DFT results

We ran SevenNet-0 (machine-learned potential) on Y4GaN5 (Immm) (on the lattice of Sc4GaN5) (remark: without LO-TO splitting) and found that its ω_max(Γ) is 724 cm-1. When FrNiAlF6 (#74) is calculated with r²SCAN+U (remark: without LO-TO splitting), the ω_max(Γ) is 617 cm-1. We ran PBEsol on Al2SSe2 (Cc) (remark: without LO-TO splitting) and found that its ω_max(Γ) is 483 cm-1. When In3GaP2Sb2 (Cm) (at 2 GPa) is calculated with MACE-MPA-0 (machine-learned potential) (remark: without LO-TO splitting), the ω_max(Γ) is 322 cm-1. When RhSn2 (#225) (ε_biax = +2% in the (001) plane, all other strains zero) is calculated with rev-vdW-DF2 (remark: without LO-TO splitting), the ω_max(Γ) is 128 cm-1. When C14H14Cu2I2N4 (#2) is calculated with r²SCAN+rVV10 (remark: without LO-TO splitting), the ω_max(Γ) is 3172 cm-1. We ran PET-OMat-S (machine-learned potential) on Ca2SnTe3 (P-3m1) (remark: without LO-TO splitting) and found that its ω_max(Γ) is 209 cm-1. When Ag2CdSnS4 (#6) is calculated with r2SCAN (remark: without LO-TO splitting), the ω_max(Γ) is 352 cm-1. When SrZrO3 (Pnma) is calculated with HSE06 (remark: without LO-TO splitting), the ω_max(Γ) is 798 cm-1. When CdI2-type SiS2 (P-3m1) is calculated with PET-OMAD-S+D3(BJ) (machine-learned potential) (remark: without LO-TO splitting), the ω_max(Γ) is 578 cm-1. When SiS2 (bulk chain structure of edge-sharing tetrahedra, Ibam) is measured, the highest zone-centre phonon is 630 cm⁻¹ (Raman). We ran PBEsol on Cd6HgSe3Te4 (#160) (remark: without LO-TO splitting) and found that its ω_max(Γ) is 185 cm-1. We ran r2SCAN on orthorhombic Bi2SiO5 (#36) (biaxially strained by -1% in the (100) plane) (remark: without LO-TO splitting) and found that its ω_max(Γ) is 1046 cm-1. We ran r2SCAN on Sn3Ge4C (#156) (uniaxial [0001] strain of +2%, laterally clamped) (remark: without LO-TO splitting) and found that its ω_max(Γ) is 550 cm-1. We ran optPBE-vdW on In5PSb4 (#82) (remark: without LO-TO splitting) and found that its ω_max(Γ) is 273 cm-1. We ran r²SCAN+U on PbFe(SeO4)2 (C2/m) (remark: has imaginary modes; without LO-TO splitting) and found that its ω_max(Γ) is 920 cm-1. When SnGe (#8) is calculated with PBEsol (remark: without LO-TO splitting), the ω_max(Γ) is 235 cm-1. We ran PBEsol on CsSiSe3 (#2) (remark: without LO-TO splitting) and found that its ω_max(Γ) is 458 cm-1. When TiAs2O6F2 (#147) (in the TiP2O6F2 lattice) is calculated with rVV10 (remark: without LO-TO splitting), the ω_max(Γ) is 896 cm-1. We ran r2SCAN on TiCrRu5Ir (Amm2) (at 16 GPa) (remark: without LO-TO splitting) and found that its ω_max(Γ) is 272 cm-1. We ran BEEF-vdW on SrPtSeO6 (#149) (remark: without LO-TO splitting) and found that its ω_max(Γ) is 661 cm-1. We ran PBEsol on K2SrSnS4 (#121) (biaxially strained by -4.5% in the (001) plane) (remark: without LO-TO splitting) and found that its ω_max(Γ) is 328 cm-1. When MgHg3ZnTe5 (R3m) (at 3 GPa) is calculated with PBEsol (remark: without LO-TO splitting), the ω_max(Γ) is 288 cm-1. When Ru2NiSnSi2 (P4/mmm) is calculated with SevenNet-l3i5 (machine-learned potential) (remark: doubtful: it relaxed to a cell whose proportions differ from the given one's by over 8%; without LO-TO splitting), the ω_max(Γ) is 356 cm-1. We ran r2SCAN on BaSr2CaSe4 (Cmmm) (+0.75% biaxial strain in the (010) plane) (remark: without LO-TO splitting) and found that its ω_max(Γ) is 191 cm-1.